Computed values

According to r2SCAN + SOC, electron transport in CdHgSSe (#160) (remark: The undoped crystal's own electrons and holes change the coefficient by 10 μV/K or more up to 10¹⁸ per cm³ at 600 K and up to 10¹⁹ at 900 K, and the second set's often at heavier doping and lower temperature too. Those values hang on the gap, and on giving electrons and holes the same relaxation time. r2SCAN usually makes a gap too narrow. HSE06 gives these bands a gap of 0.58 eV) has a peak relaxation-time-normalized power factor at 300 K of 0.68 ×10¹⁰ W/(m K² s), a peak relaxation-time-normalized power factor at 600 K of 2.1 ×10¹⁰ W/(m K² s) and a peak relaxation-time-normalized power factor at 900 K of 4.3 ×10¹⁰ W/(m K² s). At the SOGGA level, C4H5N3O2 (#1) (-2% uniaxial strain along [010]) (remark: doubtful) shows a me* of 2.77 m₀. At the r²SCAN level, H6KMnRb2 (#225) shows an occupation n_4p per Rb atom of 6.0, a centre of gravity of the occupied Rb 4p states with respect to the top of the valence band of -12.61 eV, an occupation n_3p per K atom of 6.0, a centre of gravity of the occupied K 3p states with respect to the top of the valence band of -15.93 eV, an occupation n_3d per Mn atom of 5.7 and a centre of gravity of the occupied Mn 3d states with respect to the top of the valence band of -2.63 eV. According to r²SCAN, Mg4Y3 (#139) has an electronic density of states at the Fermi level N(EF) of 0.78 per eV per atom. According to r2SCAN+rVV10, CuRb2Se4V (#70) has an energy above the ground-state hull of 0.0 meV/atom, an atomization energy per atom of 3.76 eV/atom and a mass density of 4.35 g/cm^3. According to PBE0, a defect pair of a W-for-In substitution and a Ga antisite on the Zn site (W_In–Ga_Zn) in IGZO (#10) (an ordered alloy) (remark: Ga_Zn–W_In(+4) may not be converged) has an ε(4+/3+) − Ev of 2.29 eV. At the r2SCAN + SOC level, electron transport in barium thiocyanate (#15) shows a S (600 K, doping 1e+18 cm⁻³) of -765 μV K⁻¹, a S (600 K, doping 1e+19 cm⁻³) of -567 μV K⁻¹, a S (600 K, doping 1e+20 cm⁻³) of -369 μV K⁻¹ and a S (600 K, doping 1e+21 cm⁻³) of -171 μV K⁻¹. According to r2SCAN+rVV10, PbSn3O8 (P-3m1) has a mass density of 7.11 g/cm^3, an energy above the convex hull of competing phases of 232 meV/atom and an atomization energy per atom of 4.52 eV/atom. At the r2SCAN+rVV10 with HSE06 band edges level, tetragonal ZrO2 (100) with a rhombohedral ZnSnF6 (01-12) overlayer shows a ΔEv (film relative to the substrate) of -4.90 eV and a ΔEc (film relative to the substrate) of -4.27 eV. At the GGA-PBEsol level, Bi2KNbO6 (#12) shows a bulk modulus B of 57 GPa. According to r²SCAN, a (110)-oriented AuLuNi4 surface (#216) (LuNi2Au-terminated, with 2 Ni beneath) has a work function of 3.94 eV. At the r²SCAN level, Sr2Cu2CdO2S2 (I4/mmm) (on the lattice of Sr2Cu2ZnO2S2) shows a DOS within ~0.2 eV of EF of 0.025 states/eV per atom. According to r²SCAN, BaZnZr2N4 (Cmcm) has a me* of 0.52 m₀. At the HSE level, a defect pair of a Mg-for-Si substitution and a C-for-O substitution (Mg_Si–C_O) in quartz (silica) (#154) (remark: C_O–Mg_Si(-4) may not be converged) shows a binding energy of the complex (positive = bound) for Fermi level at the conduction band minimum of -3.93 eV. According to r²SCAN, V3Pt on diamond(001) has an interfacial energy γ of 3.49 J/m². At the r2SCAN+rVV10 level, FI2La2N (#72) shows a me* of 0.77 m₀. According to r2SCAN+rVV10, AlBa2Se5Sn (#36) has a D(EF) with spin-orbit interaction of 0.44 per eV per atom. At the HSE06+D3(BJ) level, AsClS (#186) shows a theoretical minimum direct band gap of 2.116 eV. According to r2SCAN+rVV10, AgFr2I6Y (#225) has a formation energy of -1.42 eV/atom. According to BEEF-vdW, CaGe3Zn4 (#123) has a DOS within ~0.4 eV of EF of 0.201 states/eV per atom. At the r²SCAN level, AgBaC2 (#123) shows a ρλ along the c-axis of 17.50 10⁻¹⁶ Ω m². At the r²SCAN level, NdSF (P4/nmm) shows a density-of-states mass of conduction electrons of 0.44 m₀, a Nc at 300 K of 7.4e+18 cm^-3, an energy separation to the next conduction band of 1.65 eV, a mh* of 0.66 m₀, a valence-band density-of-states effective mass of 1.9 m₀ and a Nv at 300 K of 6.8e+19 cm^-3. According to r²SCAN, Pd2Cu5Si (Pbam) has an imaginary part of the dielectric constant due to interband transitions at 0.5 eV of 125, an imaginary part of the dielectric constant due to interband transitions at 0.75 eV of 61, an imaginary part of the dielectric constant due to interband transitions at 1 eV of 42, an imaginary part of the dielectric constant due to interband transitions at 1.25 eV of 26, an imaginary part of the dielectric constant due to interband transitions at 1.5 eV of 18 and an imaginary part of the dielectric constant due to interband transitions at 2 eV of 13. At the r2SCAN+U shifted to the HSE06 gap level, C2Co2O7 (#5) shows a static index of refraction (electronic only) of 1.71, an electronic dielectric constant of 2.93, a refractive index at 589 nm of 1.79, a long-wavelength refractive-index anisotropy of 0.157, a Δn at 589 nm of 0.213 and an Abbe coefficient of 10. At the r2SCAN+rVV10 level, AuCaLaTe3 (#11) shows a bulk modulus B of 39 GPa. According to HSE, the (001) surface of LiScF4 (I41/a) (10.0 Å film) has a VBM depth below vacuum of 10.81 eV. Experimentally, Cr2B3 (Cmcm) has a volume of 8.10 Å³/atom (diffraction). According to r²SCAN, Cr2B3 (Cmcm) has a volume of 8.0 A^3/atom. At the r²SCAN level, BaCaGa4Pt2 (#38) shows a stiffness coefficient c44 of 16.4 GPa, a stiffness coefficient c55 of 22.0 GPa and a stiffness coefficient c66 of 52.9 GPa. According to vdW-DF, AgPt6Zr (#123) (+1.2% biaxial strain in the (001) plane) has a DOS within ~0.2 eV of EF of 0.900 states/eV per atom. At the r²SCAN level, Cu10ZnFe4Sn5S20 (I-42m) shows a volume of 19.7 A^3/atom. At the HSE06+D3(BJ) level, SbSeBr (R3m) shows a theoretical minimum direct band gap of 1.290 eV. At the r²SCAN level, Al2NbV2 (#12) shows a magnitude of the V quadrupole coupling constant of 1.26 MHz, a frequency of the uppermost V NQR line of 0.262 MHz, an EFG Vzz (Al) of -2.60 ×10²¹ V/m², an electric field gradient asymmetry η at the aluminum nucleus of 0.05, a magnitude of the Al quadrupole coupling constant of 9.23 MHz and a frequency of the uppermost Al NQR line of 2.77 MHz.